pyroxene-type BiGaO₃, [001] axis strained uniaxially by -1.2% by r2SCAN+D4 -> volume per atom 13.7 A^3/atom
InPO3 [P-421c] by r2SCAN + spin-orbit coupling -> band gap Eg including spin-orbit coupling (r2SCAN) 2.33 eV
Ca₂Pd₂Ag [#15] by MACE-MPA-0 (machine-learned potential) -> modulus of rigidity (Hill average) 21.98 GPa, Hill Young's modulus EH 57.98 GPa, νH 0.319, vL (polycrystal) 3.743 km s⁻¹, transverse acoustic velocity vT in polycrystalline form 1.930 km s⁻¹, elastic Debye temperature θD 227.7 K
CaCr₂As₂ [#139] by DFT-r2SCAN -> reflectance at 450 nm 37 %, reflectance at 550 nm 33 %, reflectance at 633 nm 35 %, reflectance at 650 nm 36 %
triclinic potassium gadolinium double molybdate by DFT-r2SCAN -> energy separation to the next valence band of the same spin 0.00 eV
LaGa₃(BO₃)₄ [#155] by DFT-r2SCAN -> volume per atom 9.9 A^3/atom
RbNbNiS₃ [#11] by DFT-r2SCAN -> Im ε_inter at ħω = 0.5 eV 16, Im ε_inter at ħω = 0.75 eV 6.0, Im ε_inter at ħω = 1 eV 5.6, Im ε_inter at ħω = 1.25 eV 3.7, Im ε_inter at ħω = 1.5 eV 4.9, Im ε_inter at ħω = 2 eV 6.7
rock-salt yttrium monoselenide, neutral vacancy on the Y sublattice (VY), Y-rich growth conditions by DFT-r2SCAN -> E_f (unrelaxed) 0.58 eV
BST 50/50 (BaSrTi₂O₆) [#107], p-type transport by r2SCAN + spin-orbit coupling -> absolute Seebeck coefficient S(T = 300 K) at doping level N = 1e+18 cm⁻³ 630 μV/K, absolute Seebeck coefficient S(T = 300 K) at doping level N = 1e+19 cm⁻³ 433 μV/K, absolute Seebeck coefficient S(T = 300 K) at doping level N = 1e+20 cm⁻³ 241 μV/K, absolute Seebeck coefficient S(T = 300 K) at doping level N = 1e+21 cm⁻³ 81 μV/K
Ba₂Y₂O₅ [#12], F at an interstitial site (Fᵢ) by r2SCAN, against HSE06's band edges -> donor depth below Ec 3.17 eV, depth of the defect's deepest level from the nearer band edge 1.18 eV, acceptor transition level relative to the valence band maximum 1.18 eV
LaPd5Al2 [Immm] by DFT-r2SCAN -> N(EF) 0.48 per eV per atom
FeP₄O₁₂ [#2] by r2SCAN+U -> average net Bader charge per Fe atom 2.10 e, average net Bader charge per P atom 3.88 e, average net Bader charge per O atom -1.47 e
Tm₆Ni₂Ga [#71], (101) face, TmNi termination above 2 Tm by DFT-r2SCAN -> work function φ 3.34 eV
Ca₂AsI [#166] by DFT-HSE06 -> volume per atom 31.3 A^3/atom; vs expt.: volume = 31.10 Å³/atom (diffraction)
La₂Pd₅Zn₃ [#72] by DFT-r2SCAN -> Im ε_inter at ħω = 0.5 eV 75, Im ε_inter at ħω = 0.75 eV 48, Im ε_inter at ħω = 1 eV 33, Im ε_inter at ħω = 1.25 eV 25, Im ε_inter at ħω = 1.5 eV 21, Im ε_inter at ħω = 2 eV 16
Ba₂Au₇Al₁₂ [#174] by DFT-r2SCAN -> CIELAB lightness 82, CIE 1976 a* coordinate 1, b* coordinate in CIELAB colour space 0.00, CIELAB chroma C* 1
Cu₂Ga₂Te₃S [#5], Cu antisite on the Ga site (CuGa), at the defect's most favorable μ limit by r2SCAN+rVV10 with HSE06 band edges -> E_form (EF at midgap) 0.06 eV
indium tellurate (In₂TeO₆) [#136] by r2SCAN shifted to the HSE06 gap -> calculated absorption edge offset above Eg 0.78 eV, photon energy at which the direct absorption coefficient reaches 10 μm⁻¹ 4.39 eV, direct contribution to the absorption coefficient at 589 nm 0.00 per μm, η_max of an ideal 0.5 μm thick solar cell (direct transitions only) 2.1 %
YNi₂Si₃ [#139] by DFT-r2SCAN -> Im ε_inter at ħω = 0.5 eV 63, Im ε_inter at ħω = 0.75 eV 36, Im ε_inter at ħω = 1 eV 22, Im ε_inter at ħω = 1.25 eV 20, Im ε_inter at ħω = 1.5 eV 16, Im ε_inter at ħω = 2 eV 12
SnSiTe₃ [#162], ε_biax = -1.5% in the (0001) plane by DFT-HSE06 -> DOS within ~0.2 eV of EF 0.302 states/eV per atom
YMnRuSi2 [I-4m2] by DFT-PBEsol (remark: doubtful: it relaxed to a cell whose proportions differ from the given one's by over 8%) -> volume per atom 15.8 A^3/atom
tetragonal CuAlSe₂ (101) covered by bcc Na (110) by r2SCAN+rVV10 -> d_min (film–substrate) 2.80 Å, interfacial dipole -1.33 eV
TlScGeBr₆ [#149] by DFT-HSE06 -> calculated minimum direct band gap 3.62 eV, calculated band gap including spin-orbit coupling 3.37 eV, calculated minimum direct band gap with spin-orbit coupling 3.55 eV
Ti₄IrBi₂ [#140] by DFT-r2SCAN -> ρλ along the worst axis 132 ×10⁻¹⁶ Ω m²
SiB₄O₈ [#121] by DFT-r2SCAN -> formation energy from the elements -2.60 eV per atom
stannous sulfide (SnS) [#2], electrons as charge carriers by r2SCAN + spin-orbit coupling (remark: The undoped crystal's own electrons and holes change the coefficient by 10 μV/K or more up to 10¹⁸ per cm³ at 900 K, and the second set's often at heavier doping and lower temperature too. Those values hang on the gap, and on giving electrons and holes the same relaxation time. r2SCAN usually makes a gap too narrow. HSE06 gives these bands a gap of 0.99 eV) -> absolute Seebeck coefficient S(T = 300 K) at doping level N = 1e+18 cm⁻³ -367 μV/K, absolute Seebeck coefficient S(T = 300 K) at doping level N = 1e+19 cm⁻³ -180 μV/K, absolute Seebeck coefficient S(T = 300 K) at doping level N = 1e+20 cm⁻³ -52 μV/K
KTlAgBr₆ [#5] by r2SCAN+rVV10 -> volume per atom 33.3 A^3/atom
TiMo₃N₄ [#42] by DFT-r2SCAN -> volume per atom 9.9 A^3/atom
Pd₂Au [#139] by DFT-r2SCAN -> orbital-resolved DOS at EF for Pd 4d (eV⁻¹ per Pd atom) 1.53, orbital-resolved DOS at EF for Au 5d (eV⁻¹ per Au atom) 0.31
PdGaSn [F-43m] by DFT-r2SCAN -> incompressibility 96 GPa
Cs₃GdV₂O₈ [#164] by DFT-r2SCAN -> number of 5p electrons per cesium atom in filled states 5.9, Cs 5p-band center vs. VBM (occupied states) -6.38 eV, number of 5d electrons per gadolinium atom in filled states 1.2, Gd 5d-band center vs. VBM (occupied states) -2.38 eV, number of 4f electrons per gadolinium atom in filled states 7.1, Gd 4f-band center vs. VBM (occupied states) -2.06 eV
gamma-dinickel orthosilicate, -1.5% [111] uniaxial strain, lateral dimensions fixed by DFT-r2SCAN -> magnetization M 0.57 μB per atom